Computed values

lanthanum nickel manganese oxide (La₂NiMnO₆) [Cc] was studied in r²SCAN+U, where its largest atomic moment equals 2.61 μB, its magnetisation equals 0.00 T and its lead of parallel spins over the best other order equals -34 meV per magnetic atom. Experiment gives La2NiMnO6 (double perovskite) an ordered moment of 3 μB (ceramic, for Mn, neutron diffraction). Experiment gives La2NiMnO6 (double perovskite, P21/c) a saturation moment per atom of 0.496 μB (ceramic, low temperature). La₄YN₅ [I4] was studied in DFT-r2SCAN, where its calculated band gap equals 0.6 eV. Within r²SCAN with HSE06 band edges, V_C in 21R-carborundum (Wyckoff site 3a, (x, y, z) = (0, 0, 0.13), atomic chemical potentials minimizing the defect formation energy) is found to have a formation energy with Fermi level in mid gap of 3.19 eV. Ca_In in calcium indium oxide (CaIn₂O₄) [Fd3̄m] (at the chemical potential limit most favorable to the defect) was studied in r²SCAN with HSE06 band edges (remark: further charges may be stable), where its formation energy with Fermi level at valence band top (charge +1) equals 2.86 eV, its formation energy with Fermi level at valence band top (charge 0) equals 1.94 eV and its formation energy with Fermi level at valence band top (charge -1) equals 2.88 eV. alpha-zinc pyrovanadate [C2/c] was studied in DFT-r2SCAN, where its volume equals 13 Å³/atom. Measurements on Zn2V2O7 (C2/m) find a volume of 12.71 Å³/atom (diffraction). Within r²SCAN+rVV10, CsRb₂KBr₄ [P2/m] is found to have a formation energy of -2.0 eV/atom. AgNiF₆ [R3̄] was studied in r²SCAN+U shifted to the HSE06 gap, where its refractive index at long wavelengths equals 3.16, its electronic permittivity equals 9.98, its refractive index at 589 nm equals 1.23, its birefringence at long wavelengths equals 0.073, its birefringence at 589 nm equals 0.410 and its onset of direct absorption at 1 per μm equals 0.85 eV. Within r²SCAN+rVV10 with HSE06 band edges, CsBr(110) [Pm3̄m] on a Si(110) [Fd3̄m] substrate, lattice match 2 is found to have a valence offset (film less substrate) of -2.54 eV and a conduction offset (film less substrate) of 1.91 eV. Ag₃GeBr₂F₆ [C2/m] was studied in DFT-r2SCAN, where its plasma frequency equals 1.33 eV, its rms Fermi velocity equals 1.66 ×10⁵ m/s, its resistivity times mean free path equals 49.4 ×10⁻¹⁶ Ω m², its lowest plasma frequency equals 0.93 eV, its highest plasma frequency equals 1.66 eV and its resistivity times mean free path along best axis equals 33.3 ×10⁻¹⁶ Ω m². Within optB88-vdW, LiPS [P21/m] (remark: without LO-TO splitting) is found to have a highest zone-center phonon frequency of 497 cm-1. Se_In in amorphous indium-gallium-zinc-oxygen (14.3 at.% In, 14.3 at.% Ga, 14.3 at.% Zn and 57.1 at.% O) (averaged over sites) was studied in DFT-HSE06 (remark: this method failed its lab check; a learned potential made the glass), where its transition level above valence band (+2/+1) equals 0.48 eV, its transition level below conduction band (+2/+1) equals 2.21 eV and its transition level below conduction band (+3/+1) equals 1.80 eV. the junction between K₀.₅Na₀.₅Ta₀.₅Nb₀.₅O₃ and AgTaₓNb₁₋ₓO₃ (x = 0.5) on K₀.₅Na₀.₅Ta₀.₅Nb₀.₅O₃(001) was studied in a dielectric-dependent hybrid+SOC, where its hole barrier from the first layer into the second equals -0.723 eV, its calculated first layer's gap equals 3.460 eV and its calculated second layer's gap equals 2.757 eV. Geᵢ in Sr₅Ge₂N₆ [C2/c] (in equilibrium with the host's decomposition products) was studied in r²SCAN with HSE06 band edges (remark: further charges may be stable), where its formation energy with Fermi level at valence band top (charge +3) equals 0.04 eV, its formation energy with Fermi level at valence band top (charge +1) equals 2.63 eV, its formation energy with Fermi level at valence band top (charge 0) equals 4.30 eV and its formation energy with Fermi level at valence band top (charge -1) equals 6.24 eV. Within r²SCAN+rVV10, the (102) facet of Pt₈GaAs [P4/m] (remark: perhaps lowered by a distortion) is found to have a surface energy of 1.4 J/m2. tetragonal lanthanum oxide chloride [P4/nmm] was studied in DFT-HSE06, where its calculated least direct gap equals 5.70 eV and its calculated band gap with spin-orbit coupling equals 5.66 eV. Within r²SCAN+rVV10 and r²SCAN, niobium oxide tribromide (NbOBr₃) [P4̄2₁m] (remark: signs depend on the cell's orientation) is found to have a piezoelectric stress coefficient (e14) of 0.00 C/m² and a piezoelectric stress coefficient (e36) of 0.02 C/m². Within DFT-PBEsol, Ti_Bi in LaBiAl₂O₆ [R3] (1 in every 4 substituted) is found to have a substitution energy of -2.3 eV. Within r²SCAN with HSE06 band edges, the MoW/amorphous HfO₂ interface (remark: a learned potential made the glass; doubtful) is found to have a hole barrier of 3.98 eV. half-Heusler MgCuSb [F4̄3m] ((001)-plane biaxial strain: +3%) was studied in LAK, where its volume equals 21 Å³/atom. Experiment gives unstrained MgCuSb (F-43m) a volume of 19.55 Å³/atom (diffraction). Within DFT-r2SCAN, Mg5InAl [C2/c] is found to have an interband ε2 (3 eV) of 5.2 and an interband ε2 (5 eV) of 0.94. Within DFT-r2SCAN, Sc₄Mg₃Ru [P4/mmm] is found to have a reflectance (450 nm) of 49 %, a reflectance (550 nm) of 52 %, a reflectance (633 nm) of 55 % and a reflectance (650 nm) of 56 %. Within DFT-PBEsol, inverse Heusler Fe₂CoGe (under uniaxial strain of +2% in the [001] direction) is found to have a volume of 11 Å³/atom. BiMnO(PO₄) [P1̄] (calculated at 600 K) was studied in r²SCAN+U, where its lattice thermal conductivity within one 100 nm grain (a) equals 1.4 W/(m K), its lattice thermal conductivity within one 100 nm grain (b) equals 1.3 W/(m K) and its lattice thermal conductivity within one 100 nm grain (c) equals 1.5 W/(m K). Pb₂ZnO₂Cl₂ [C2/m] was studied in vdW-DF-cx, where its mean electron effective mass equals 0.44 m_e.